rhombohedral CsNdS₂ [R3̄m, rhombohedral] was studied in r2SCAN+rVV10, where its mean atomic volume equals 30.9 Å3/atom. AgInS2 [Pmn21] was studied in r2SCAN+rVV10, where its mean atomic volume equals 24.5 Å3/atom. Measurements on AgInS2 (R-3m) find a volume of 19.76 Å³/atom (diffraction). Within r2SCAN+D3(BJ), orthorhombic ordered MoS₀.₅Se₁.₅ [Pmm2, orthorhombic] is found to have a mean atomic volume of 19.8 Å3/atom. orthorhombic Cs₂FeSnBr₆ [Immm, orthorhombic] was studied in r2SCAN+U+rVV10, where its mean atomic volume equals 33.8 Å3/atom.